Measured properties

composition	cell volume (lab-measured)
CaEu2Cu2O6 (C2/c, Z = 4, diffraction)	544.9 Å³, or 12.38 Å³ per atom
NiTe (P63/mmc, Z = 2, diffraction)	72.6 Å³, or 18.15 Å³ per atom
TiAl3 (metastable L1_2, AuCu3 type, Pm-3m, 4 atoms per cell, made by splat cooling)	62.67 Å³, or 15.67 Å³ per atom
VN (Fm-3m, 8 atoms per cell, powder)	70.91 Å³, or 8.86 Å³ per atom
HfPd3 (TiNi3 type, P63/mmc, Z = 4)	250.7 Å³, or 15.67 Å³ per atom
Sr3Pr2B4O12 (Pna21, Z = 4, diffraction)	1068 Å³, or 12.72 Å³ per atom
H5C3BrN2O (P21/c, Z = 4, 173 K, diffraction)	545.1 Å³, or 11.36 Å³ per atom
Mn3AlC (perovskite, Pm-3m, Z = 1, carbon content x about 1 to 1.2)	57.96 Å³, or 11.59 Å³ per atom
PtSbSe (P213, Z = 4)	253.6 Å³, or 21.14 Å³ per atom
Pr3Fe5O12 (Ia-3d, Z = 8, 293 K, diffraction)	2034 Å³, or 12.71 Å³ per atom
Yb2Co12P7 (P-6, 21 atoms per cell, diffraction)	252.7 Å³, or 12.04 Å³ per atom
C10H16Cl4N6Pd (P-1, 37 atoms per cell, 110 K, diffraction)	410.6 Å³, or 11.10 Å³ per atom